Computed values

We ran GGA-PBEsol on Ti2Nb3Ru5 (C2/m, monoclinic) and found that its formation energy from the elements is -0.42 eV/atom.
We ran r2SCAN+rVV10 on K2CeCu2Se4 (C2/m, monoclinic) and found that its ΔE_hull is 0.0 meV atom⁻¹, its cohesive energy of the solid is 4.08 eV/atom and its density is 4.94 g/cm3.
We ran HSE on YNi2GeSb (I4mm, tetragonal) and found that its DOS within ~0.2 eV of EF is 0.327 states/eV per atom.
When MoFeIr2 (P4/mmm, tetragonal) (+1.2% [001] uniaxial strain) is calculated with GGA-PBEsol, the DOS within ~0.2 eV of EF is 0.742 states/eV per atom, the avg. Fermi velocity vF is 4.046 10⁵ m/s, the energy difference ΔE with respect to the unstrained lattice is 2.520 meV atom⁻¹ and the uniaxial stress (tension positive) is 5.069 GPa.
We ran r2SCAN with HSE06 band edges on the point defect v_Se in Mg6Se5S (C2/m, monoclinic) (on the 4g position, fractional coordinates 0, 0.33, 0) (remark: further charges may be stable) and found that its number of unpaired electrons in the +2 charge state is 0.00, its number of unpaired electrons in the +1 charge state is 1 and its number of unpaired electrons in the 0 charge state is 0.00.
We ran r²SCAN on ScNiIn5 (P4/mmm) and found that its mean Bader charge on scandium atoms is 1.39 e, its mean Bader charge on nickel atoms is -0.50 e and its mean Bader charge on indium atoms is -0.18 e.
When Hf2Au6In (C2/m) is calculated with r²SCAN, the L* value is 78, the color coordinate a* is 1, the yellowness (b*) is 2 and the CIELAB chroma is 2.
When Hf2VCo3 (R-3m) is calculated with r²SCAN (remark: metallic, and in good metals electrons carry most of the heat), the B/G is 2.22, the longitudinal sound velocity is 5.23 km/s, the S-wave velocity VS is 2.78 km/s, the Debye velocity is 3.10 km/s, the Debye temperature θD is 385 K and the glass limit of κ_lat is 1.0 W/m-K.
We ran r2SCAN+rVV10 on C10H13BiI2O2 (C2/c, monoclinic) and found that its calculated band gap is 3.03 eV.
We ran r2SCAN+rVV10 on a (0001) slab of Y5Te6 (R-3m, rhombohedral) and found that its electron work function is 4.87 eV.
We ran HSE on interstitial Ti in monoclinic ZrO2 (P21/c) and found that its (1+/0) defect level above the top of the valence band is 4.65 eV, its (1+/0) defect level below the bottom of the conduction band is 0.61 eV, its (0/1−) defect level above the top of the valence band is 4.74 eV, its (0/1−) defect level below the bottom of the conduction band is 0.52 eV, its (1−/2−) defect level above the top of the valence band is 5.14 eV and its (1−/2−) defect level below the bottom of the conduction band is 0.12 eV.
When Sr2CaLaIr (P4/mmm, tetragonal) is calculated with r²SCAN, the V/N is 40.3 Å³ per atom.
When BaAu6Si2 (P4/mmm, tetragonal) is calculated with r²SCAN, the 450 nm reflectance is 52 %, the 550 nm reflectance is 46 %, the 633 nm reflectance is 43 % and the 650 nm reflectance is 43 %.
When the point defect O_i in BaMo3O10 (P21/c, monoclinic) is calculated with r2SCAN with HSE06 band edges, the (4+/3+) defect level above the top of the valence band is 0.21 eV, the (4+/3+) defect level below the bottom of the conduction band is 3.55 eV, the (1+/0) defect level above the top of the valence band is 1.60 eV, the (1+/0) defect level below the bottom of the conduction band is 2.16 eV, the (0/2−) defect level above the top of the valence band is 2.86 eV and the (0/2−) defect level below the bottom of the conduction band is 0.90 eV.
Experimentally, Mn5Si3 (P63/mcm) has a formation enthalpy of -200.9 kJ/mol, or -0.2603 eV/atom (298 K). When hexagonal Mn5Si3 (P63/mcm, hexagonal) is calculated with r2SCAN+D4, the formation energy from the elements is -0.41 eV/atom.
We ran r2SCAN+rVV10 on F-43m CdSe(110) on I-42d CuInS2(110) and found that its W_sep is 0.50 J m-2, its closest atomic contact across the interface is 2.62 Å and its interface dipole potential step ΔV is -0.14 eV.
When BaCaMnTe3 (Pnma, orthorhombic) is calculated with r2SCAN+rVV10 (remark: without LO-TO splitting), the top zone-centre optical mode is 224 1/cm.
We ran r2SCAN+rVV10 with HSE06 band edges on interstitial As in Ga4Sb3As (P-43m) (in the growth that favours it most) and found that its E_f(q = +3, EF = E_VBM) is 3.34 eV, its E_f(q = +2, EF = E_VBM) is 3.14 eV, its E_f(q = +1, EF = E_VBM) is 2.75 eV, its E_f(q = 0, EF = E_VBM) is 2.95 eV and its E_f(q = -1, EF = E_VBM) is 3.16 eV.
When Rb2CaThTe4 (P2/m, monoclinic) is calculated with r2SCAN+rVV10 shifted to the HSE06 gap, the refractive index at 31° from [001] at a wavelength of 589 nm is 2.52, the real part of the refractive index at 589 nm with the electric field 13° off the a axis is 2.74 and the refractive index n along [010] at λ = 589 nm is 2.76.
When NaPuS2 (R-3m, rhombohedral) is calculated with r²SCAN, the ΔE_hull is 0.0 meV atom⁻¹, the cohesive energy of the solid is 4.50 eV/atom, the density is 5.76 g/cm3 and the formation enthalpy with spin-orbit coupling is -1.921 eV/atom.
When interstitial Ru in cubic Sc2O3 (Ia-3) is calculated with HSE (remark: further charges may be stable), the free-to-bound emission linewidth at room temperature (hole capture in charge state +1) is 0.77 eV.
We ran r²SCAN on a (10-12) slab of MoN2 (P-6m2, hexagonal) (outermost layer N, subsurface MoN) and found that its electron work function is 5.21 eV.
In the lab, La3Al (Pm-3m) shows a Debye temperature of 160 K (single crystal, calorimetric, T^3 term of the low-temperature heat capacity in 5 T). We ran r²SCAN on La3Al (Pm-3m) (remark: metallic, and in good metals electrons carry most of the heat) and found that its electronic thermal conductivity κe at room temperature estimated using the Wiedemann-Franz law is 4.5 W/m-K, its B/G is 2.07, its longitudinal sound velocity is 3.30 km/s, its S-wave velocity VS is 1.79 km/s, its Debye velocity is 1.99 km/s, its Debye temperature θD is 189 K and its glass limit of κ_lat is 0.39 W/m-K.
When half-Heusler TiIrAs (F-43m, cubic) (P = 2 GPa) is calculated with r²SCAN, the V/N is 16.9 Å³ per atom.
We ran r2SCAN with spin–orbit coupling on p-type carriers in GeS2 (I-42d, tetragonal) and found that its Seebeck coefficient at room temperature and a carrier concentration of 1e+18 cm⁻³ is 648 uV/K, its Seebeck coefficient at room temperature and a carrier concentration of 1e+19 cm⁻³ is 453 uV/K, its Seebeck coefficient at room temperature and a carrier concentration of 1e+20 cm⁻³ is 278 uV/K and its Seebeck coefficient at room temperature and a carrier concentration of 1e+21 cm⁻³ is 143 uV/K.
When AgSbSO2F6 (P21/c) is calculated with r²SCAN, the ΔE_hull is 1 meV atom⁻¹, the cohesive energy of the solid is 3.67 eV/atom, the density is 4.03 g/cm3 and the formation enthalpy with spin-orbit coupling is -1.907 eV/atom.
We ran SCAN on TiNiCo2 (P4/mmm, tetragonal) (P = 5 GPa) (remark: doubtful) and found that its V/N is 11.2 Å³ per atom.
When SrCo(SeO4)2 (R-3, rhombohedral) is calculated with r2SCAN+U, the mean Bader charge on strontium atoms is 1.72 e, the mean Bader charge on cobalt atoms is 1.51 e, the mean Bader charge on selenium atoms is 2.93 e and the mean Bader charge on oxygen atoms is -1.14 e.
We ran r²SCAN on chalcopyrite MgSiP2 and found that its EFG Vzz (Mg) is 1.34 ×10²¹ V/m², its Mg quadrupolar asymmetry parameter ηQ is 0.00, its magnitude of the Mg quadrupole coupling constant is 6.43 MHz, its highest-frequency Mg NQR line is 1.93 MHz, its EFG Vzz (Si) is 0.24 ×10²¹ V/m² and its Si quadrupolar asymmetry parameter ηQ is 0.00.
When In2GaP2As (P3m1) is calculated with TM, the calculated band gap is 0.24 eV.
We ran optB86b-vdW on C2H3AuClN (P21/m, monoclinic) (P = 0.5 GPa) and found that its hole effective mass (harmonic mean over directions) is 2.696 m_0.
We ran HSE06+D3 on Al2SeSBr2 (Pm, monoclinic) and found that its calculated band gap is 3.62 eV.